First-principles data

| crystal | symmetry | case | experiment | functional | remark | calculated band-gap energy [eV] |
|---|---|---|---|---|---|---|
| YAsO | Imm2 | - | - | HSE06 hybrid DFT | - | 0.0 |
| Cs2MoI6 | P-3m1 | - | - | GGA-PBEsol | - | 0.0 |
| Pb₂SnSTe₂ | I4/mmm | under an applied pressure of 1.5 GPa | - | HSE06 hybrid DFT | - | 0.5 |
| AgCuBi | I4/mmm | -1.2% uniaxial deformation along [100] | - | DFT-LDA | - | 0.0 |
| Hg3BeSe4 | I-42m | - | - | G0W0 with spin-orbit coupling | - | 0.7 |
| Bi₃ZrIr₄O₁₄ | R3̄m | - | - | r2SCAN meta-GGA | - | 0.0 |
| Ta₄IrCu₃ | Pmmm | +2.25% uniaxial deformation along [010] | - | GGA-PBEsol | - | 0.0 |
| Cr₂₃C₆ | Fm3̄m | - | band gap = 0 eV (metallic, no gap) | r2SCAN meta-GGA | - | 0.0 |
| monoclinic double perovskite strontium cobalt tungstate | - | - | - | HSE06 hybrid DFT | - | 3.4 |
| Fr₂RbPbF₆ | Fm3̄m | - | - | r2SCAN meta-GGA | - | 0.6 |
| Hf2InTe4 | P2/m | +3% uniaxial strain along [010] | - | HSE06 hybrid DFT | - | 0.0 |
| Fr₂MgFe(CN)₆ | Fm3̄m | - | - | HSE06 hybrid DFT | - | 5.7 |
| LiErIn₂Cl₆ | P2₁/c | - | - | HSE06 hybrid DFT | 4f levels left out | 4.3 |
| YAl₂B₂N₅ | Imm2 | - | - | DSH | - | 2.5 |
| Nb₂Mn₃Ge | R3̄m | - | - | mBEEF | - | 0.0 |
| Ir3Fe | Cmcm | -1% biaxial strain in the (001) plane | - | HSE06 hybrid DFT | - | 0.0 |
| VRhIrPt | Pmmm | - | - | r2SCAN meta-GGA | - | 0.0 |
| Hf₅ZrFeSn₂ | Amm2 | - | - | HSE06 hybrid DFT | - | 0.0 |
| Y3Fe5O12 | Ia-3d | - | band gap = 2.8 eV | HSEsol | - | 3.1 |
| ordered In₀.₅Al₀.₅Te | Cm | - | - | HSE06 hybrid DFT | - | 1.0 |
| In₂Al₂BAs₄P | Cm | - | - | GGA-PBEsol | doubtful: the gap is so narrow that the bands may be crossed or inverted | 0.1 |
| Tl₂ZnSnSe₄ | I4̄2m | - | - | HSE06 hybrid DFT | - | 1.0 |
| Ba(NH₃)(BH₄)₂ | Pnma | - | - | HSE06 hybrid DFT | - | 7.3 |
| Sc₂PtAgAl₄ | Amm2 | - | - | GGA-PBEsol | - | 0.0 |
| MgAgAl4 | C2/m | +0.8% biaxial strain in the (001) plane | - | vdW-DF | - | 0.0 |
| NaScCdH₆ | P6̄ | - | - | DFT-LDA | - | 1.9 |
| Rb2Dy4Cu4S9 | C2/m | - | - | HSE06 hybrid DFT | 4f levels left out | 1.8 |
| AuScO₃ | Cmmm | - | - | HSE06 hybrid DFT | - | 2.2 |
| ScHfAu₄ | C2/m | +1.5% [001]/[010] shear strain | - | AM05 | - | 0.0 |
| CuBS₂ | I4̄2d | - | band gap = 3.61 eV (powder, UV-Vis diffuse reflectance) | GGA-PBEsol | - | 1.6 |
| chalcopyrite CuAlS2 | I-42d | - | band gap = 3.5 eV (optical absorption and thermoreflectance) | an optimally tuned hybrid with spin-orbit coupling | - | 3.5 |
| ordered ZrPtTe₁.₅Se₂.₅ | Pm | +0.8% uniaxial deformation along [010] | - | r2SCAN+rVV10 | - | 0.0 |